DFT results

Cs2RhCl4IBr (space group I4mm) was studied in DFT-r2SCAN, where its formation energy equals -1.38 eV per atom.

Zr2O (space group P312) was studied in DFT-r2SCAN, where its formation energy equals -1.96 eV per atom.

PbTi4O9 (space group C2) was studied in MACE-MPA-0 (machine-learned potential), where its formation energy equals -2.92 eV per atom.

Zn12Rh5Sr2 (space group R-3m) was studied in DFT-r2SCAN, where its formation energy equals -0.34 eV per atom.

Within DFT-r2SCAN, BeCsCl3 (space group C2/m) is found to have a formation energy of -1.99 eV per atom.

ScYC (space group P2/m) was studied in PET-OMat-S (machine-learned potential), where its formation energy equals -0.40 eV per atom.

Within PBEsol+D3, Sr2HgP2 (space group I4/mmm) is found to have a formation energy of -0.81 eV per atom.

Sc5Si3 (space group P63/mcm) was studied in BEEF-vdW, with its ensemble's spread, where its formation energy equals -0.75 eV per atom. When Sc5Si3 (P63/mcm) is measured, the formation enthalpy is -719.1 kJ/mol, or -0.9316 eV/atom (solute-solvent drop calorimetry at 1473 K).

Within r²SCAN+rVV10, SnSr2S4 (space group Cmmm) is found to have a formation energy of -1.58 eV per atom.

InNi8 (space group I4/mmm) (FM spin arrangement) was studied in DFT-PBEsol, where its formation energy equals -0.01 eV per atom.

NiAuZn (space group P21/m) was studied in DFT-r2SCAN, where its formation energy equals -0.14 eV per atom.

Within DFT-r2SCAN, Cu2C2N2SeS (space group Cm) is found to have a formation energy of 0.15 eV per atom.

BiSb3S4Te2 (space group Cm) was studied in PET-OMat-S+D3(BJ) (machine-learned potential), where its formation energy equals -0.31 eV per atom.

GaSb4P2As3 (space group Imm2) was studied in r²SCAN+rVV10 (remark: doubtful: it includes the strain energy of another functional's geometry), where its formation energy equals 0.24 eV per atom.

SnRhS (space group P21/c) was studied in DFT-PBEsol, where its formation energy equals -0.63 eV per atom.

L12 zirconium trialuminide (space group Pm-3m) was studied in DFT-PBEsol, where its formation energy equals -0.48 eV per atom. Experiment gives ZrAl3 (I4/mmm) a formation enthalpy of -196 kJ/mol (Knudsen effusion).

La2NF (space group R-3m) was studied in DFT-r2SCAN, where its formation energy equals -2.28 eV per atom.

Within SevenNet-0 (machine-learned potential), Zr2Sc2Se3S3 (space group Pm) is found to have a formation energy of -1.58 eV per atom.

MnHg3Te4 (space group P-43m) was studied in r²SCAN+rVV10, where its formation energy equals -0.25 eV per atom.

Pt2PuSi2 (space group P4/nmm) was studied in DFT-PBEsol (remark: not the ground state), where its formation energy equals -0.99 eV per atom.

Within DFT-r2SCAN, CaLi2Ge (space group Fm-3m) is found to have a formation energy of -0.49 eV per atom.

HfTaW4C4 (space group P2/m) was studied in DFT-PBEsol, where its formation energy equals -0.37 eV per atom.

Within r²SCAN+rVV10, BiCmTe3 (space group R3m) is found to have a formation energy of -0.87 eV per atom.

AlNbO4 (space group I-4m2) was studied in MACE-MPA-0+D3(BJ) (machine-learned potential), where its formation energy equals -2.85 eV per atom.

V8N (space group P42/mnm) was studied in DFT-r2SCAN, where its formation energy equals -0.39 eV per atom.

Within vdW-DF-C09, Pt4La2Mg3Ca (space group C222) (remark: doubtful: it includes the strain energy of another functional's geometry) is found to have a formation energy of -0.81 eV per atom.

IrNi2Ag (space group R-3m) was studied in DFT (LDA) (remark: doubtful: it includes the strain energy of another functional's geometry), where its formation energy equals 0.16 eV per atom.

SrGaPO (space group P3m1) was studied in MACE-MPA-0 (machine-learned potential), where its formation energy equals -1.64 eV per atom.

Within DFT-r2SCAN, CsCrO3F (space group Cc) is found to have a formation energy of -2.21 eV per atom.

RbIrP2O8 (space group R-3) was studied in DFT-r2SCAN, where its formation energy equals -1.89 eV per atom.

Within DFT-r2SCAN, ZrPt9In2 (space group P4/mmm) is found to have a formation energy of -0.69 eV per atom.

Within DFT (LDA), HfSn2F8 (space group C2/m) (remark: doubtful: it includes the strain energy of another functional's geometry) is found to have a formation energy of -3.18 eV per atom.